Calculated properties

[rev-vdW-DF2] Cu3Au-type HfRh3: longitudinal sound speed c_l = 5.44 km/s, transverse sound velocity = 3.01 km/s, characteristic Debye temperature Θ = 401 K [measured: Debye temperature = 400 K (calorimetric, annealed 3 h at 1700 C)]
[optB86b-vdW] zinc-blende InAs [F-43m]: longitudinal sound speed c_l = 3.96 km/s, transverse sound velocity = 2.14 km/s, characteristic Debye temperature Θ = 230 K [measured: longitudinal speed of sound = 4.35 km/s, transverse speed of sound = 2.35 km/s, Debye temperature = 248 K (cubic, 300 K)]
[r²SCAN+rVV10] amorphous B69Mg21Si10 oxide (remark: a learned potential made the glass): speed of sound (longitudinal) = 5.41 km/s, transverse sound velocity = 2.94 km/s
[GGA-PBE] CaF2-type cobalt disilicide: longitudinal sound speed c_l = 7.39 km/s, transverse sound velocity = 3.70 km/s, characteristic Debye temperature Θ = 523 K [measured: Debye temperature = 520 K (calorimetric, low-temperature specific heat)]
[optB86b-vdW] LuNiSi3 [Cmmm]: longitudinal sound speed c_l = 6.01 km/s, transverse sound velocity = 3.57 km/s, characteristic Debye temperature Θ = 468 K
[vdW-DF2] cubic yttrium oxide: longitudinal sound speed c_l = 6.64 km/s, transverse sound velocity = 3.52 km/s, characteristic Debye temperature Θ = 466 K [measured: longitudinal speed of sound = 6.88 km/s (at room temperature, by a pulse-echo method, on a polycrystal), transverse speed of sound = 3.609 km/s (cubic, polycrystal, 298 K, resonance), Debye temperature = 465 K (cubic, single crystal)]
[DFT-LDA] face-centered tetragonal indium: longitudinal sound speed c_l = 2.79 km/s, transverse sound velocity = 0.991 km/s, characteristic Debye temperature Θ = 113 K [measured: longitudinal speed of sound = 2460 m/s (A6 (tetragonal)), transverse speed of sound = 0.91 km/s, Debye temperature = 109 K (tetragonal, approximate)]
[optB86b-vdW] 211 MAX phase Nb2AlC: longitudinal sound speed c_l = 7.24 km/s, transverse sound velocity = 4.27 km/s, characteristic Debye temperature Θ = 576 K [measured: longitudinal speed of sound = 7.125 km/s (polycrystal, ultrasonic speeds of sound), transverse speed of sound = 4.306 km/s (211 MAX phase), Debye temperature = 540 K (polycrystal, calorimetric, low-temperature heat capacity)]
[vdW-DF2] rhombohedral S [R-3]: longitudinal sound speed c_l = 3.06 km/s, transverse sound velocity = 1.69 km/s, characteristic Debye temperature Θ = 182 K [measured: S (α, orthorhombic, Fddd): Debye temperature = 527 K (298 K)]
[r²SCAN+rVV10] non-crystalline Li2O-B2O3 (molar ratio 24.7:75.3) (remark: a learned potential made the glass): speed of sound (longitudinal) = 5.81 km/s, transverse sound velocity = 3.24 km/s
[r²SCAN+D4] chalcopyrite CuInSe2 [I-42d]: longitudinal sound speed c_l = 4.06 km/s, transverse sound velocity = 2.01 km/s, characteristic Debye temperature Θ = 230 K [measured: longitudinal speed of sound = 3.77 km/s (diamond-like, literature experiment), transverse speed of sound = 2.1 km/s (diamond-like, literature experiment), Debye temperature = 222 K (calorimetric, low-temperature heat capacity)]
[r²SCAN+rVV10] non-crystalline Si0.42Al0.23Zr0.23B0.12O1.82 (remark: a learned potential made the glass): speed of sound (longitudinal) = 5.59 km/s, transverse sound velocity = 3.21 km/s